DFT results

Calculations on loellingite FeAs$_2$ (under uniaxial strain of +1.5% in the [100] direction) with LDA yield a calculated band gap of 0.2 eV. Experimentally, unstrained FeAs2 (marcasite, Pnnm) has a band gap of 0.2 eV. Calculations on monoclinic AgAuBr$_4$ (P2$_1$/c, #14) with HSE06 with spin-orbit coupling yield a calculated band gap of 1.1 eV. Calculations on cubic perovskite TlMnCl3 (Pm-3m) with HSE06 yield a calculated band gap of 5.0 eV. Calculations on cubic antiperovskite Sr$_3$NSb ((111) plane strained biaxially by +2.4%, remaining dimensions unchanged) with PBEsol yield a calculated band gap of 0.2 eV. As measured, unstrained Sr3NSb (Pm-3m) has a band gap of 1.15 eV (powder, diffuse reflectance). Calculations on a sheet of NbTeSe with r2SCAN+rVV10 yield a calculated band gap of 0.0 eV. With HSEsol, we obtain for monoclinic CsLuSiS$_4$ (P2$_1$, #4) a calculated band gap of 3.9 eV. Calculations on HfSSe (P3m1) with LDA yield a calculated band gap of 0.2 eV. Calculations on monoclinic TaNbN (Cm, #8) ((001) plane strained biaxially by +1.6%) with LAK yield a calculated band gap of 0.0 eV. With HSE06, we obtain for tetragonal LiCu$_3$S$_2$ (P$\bar{4}$m2, #115) a calculated band gap of 1.2 eV. Calculations on monoclinic SnO$_2$ (C2/m, #12) with HSE06 yield a calculated band gap of 3.1 eV. When SnO2 (phase not stated) is measured, the band gap is 3.6 eV (bulk, approximate). Calculations on tetragonal PbTiO3 (P4mm) with PBEsol yield a calculated band gap of 1.7 eV. Calculations on HgPtF6 (R-3) with HSE06 yield a calculated band gap of 3.2 eV. Calculations on cubic Cs$_2$CaSnF$_6$ (Fm$\bar{3}$m, #225) with r2SCAN yield a calculated band gap of 4.6 eV. Calculations on rhombohedral CaLu$_2$O$_4$ (R$\bar{3}$m, #166) with HSE06 yield a calculated band gap of 5.6 eV. Calculations on tetragonal WVC$_2$ (P$\bar{4}$m2, #115) with SCAN yield a calculated band gap of 0.0 eV. Calculations on monoclinic ordered W$_{0.5}$Mo$_{0.5}$Si$_2$ (P2, #3) ((010) plane strained biaxially by -0.8%) with LDA yield a calculated band gap of 0.0 eV. Calculations on monoclinic TbNbO$_4$ (C2/m, #12) with HSE06 (remark: 4f levels left out) yield a calculated band gap of 3.2 eV. Calculations on 2H-SnS2 (P-3m1) (+1.6% biaxial strain in the (0001) plane, other dimensions held) with HSE06@PBE yield a calculated band gap of 1.9 eV. Experimentally, unstrained SnS2 (berndtite, P-3m1) has a band gap of 2.1 eV. With PBE, we obtain for HfTi2Mo2 (R-3m) a calculated band gap of 0.0 eV. With PBE0@PBE, we obtain for fergusonite YNbO$_4$ a calculated band gap of 6.3 eV. In the lab, it shows a band gap of 4.4 eV (transmittance). Calculations on cubic NaZnAs (F$\bar{4}$3m, #216) with HSE06+D3(BJ) yield a calculated band gap of 0.7 eV. With HSE06@PBE, we obtain for tetragonal Cs$_3$TaNb$_2$O$_9$ (P4mm, #99) a calculated band gap of 3.6 eV. With HSE06, we obtain for orthorhombic KMgBr$_3$ (Cmcm, #63) a calculated band gap of 4.9 eV. Calculations on trigonal Li$_2$TiCl$_6$ (P$\bar{3}$1m, #162) with TASK yield a calculated band gap of 2.8 eV. With LDA, we obtain for tetragonal CaRu$_2$P$_2$ (I4/mmm, #139) (in the unit cell of CaRu$_2$As$_2$) a calculated band gap of 0.0 eV. With r2SCAN+D3(BJ), we obtain for an isolated sheet of 1T-SnSSe (3L) a calculated band gap of 0.9 eV. In the lab, SnSSe (alloy, P-3m1) shows a band gap of 1.59 eV (nanostructure, diffuse reflectance). Calculations on trigonal LuRh$_3$Pb$_2$ (P$\bar{3}$m1, #164) with r2SCAN yield a calculated band gap of 0.0 eV. Calculations on cubic IrPS (P2$_1$3, #198) with DD-r2SCANH with spin-orbit coupling yield a calculated band gap of 2.5 eV. Calculations on rock-salt LaP with r2SCAN yield a calculated band gap of 0.1 eV. With r2SCAN, we obtain for cubic Pt$_7$Ag (Fm$\bar{3}$m, #225) a calculated band gap of 0.0 eV. With HSE06, we obtain for tetragonal ZnPt(CN)$_4$ (P4$_2$/mcm, #132) a calculated band gap of 5.5 eV. Calculations on trigonal ordered Sc$_{0.5}$In$_{0.5}$N (P3m1, #156) ((0001) plane strained biaxially by +3.6%) with r2SCAN yield a calculated band gap of 1.0 eV.